Simulation summary

According to r2SCAN meta-GGA, V [Im-3m] (-0.75% biaxial strain in the (110) plane) has a cell volume per atom of 13.2 Å^3/atom. As measured, unstrained V (Im-3m) has a volume of 13.73 Å³/atom (diffraction). According to HSE06 hybrid DFT, Cs2BaF4 [I4/mmm, No. 139] has a theoretical direct gap Eg^dir of 7.09 eV. According to r²SCAN+rVV10, HSQ (H2Si2O3) [P321, No. 150] has a formation energy of -1.92 eV/atom. At the HSE06 with spin-orbit coupling level, NaInTe2 [I4/mcm, No. 140] shows a theoretical bandgap energy of 1.28 eV. According to PBE+D3(BJ), an atomically thin sheet of 2H-tin(IV) sulfide [P-3m1, No. 164] (2 layers thick) has a cleaving energy of 0.33 J m⁻². According to r2SCAN meta-GGA, Tc5Pt3B [Cm] has a ρ_calc of 14.54 g cm⁻³, a cohesive energy Ec of 6.19 eV/atom and a density of states at the Fermi level of 0.865 per eV per atom. According to r2SCAN meta-GGA, Cd3V2O8 [C2/m] has a cell volume per atom of 13.0 Å^3/atom. At the r²SCAN+D4 level, LiScZrTe4 [P3m1, No. 156] shows an area-normalized exfoliation energy of 21.0 meV Å⁻² and an E_exf (no vdW term) of 10.3 meV Å⁻². At the r²SCAN+rVV10 level, MgGeN2 [R3m] shows an average electron effective mass of 0.15 m_e. At the r2SCAN meta-GGA level, CsLuZr2O6 [Amm2, No. 38] (at 1.5 GPa) shows a directionally averaged hole effective mass (harmonic mean) of 1.758 m_e. At the r2SCAN meta-GGA level, cesium dititanate (Cs2Ti2O5) [P-43m, No. 215] shows a cell volume per atom of 23.1 Å^3/atom. According to r2SCAN meta-GGA, Ti3Pt5 [Ibam] has a ρ_calc of 15.10 g cm⁻³, an energy relative to competing phases of -32 meV per atom, a cohesive energy Ec of 6.31 eV/atom and a density of states at the Fermi level of 0.57 per eV per atom.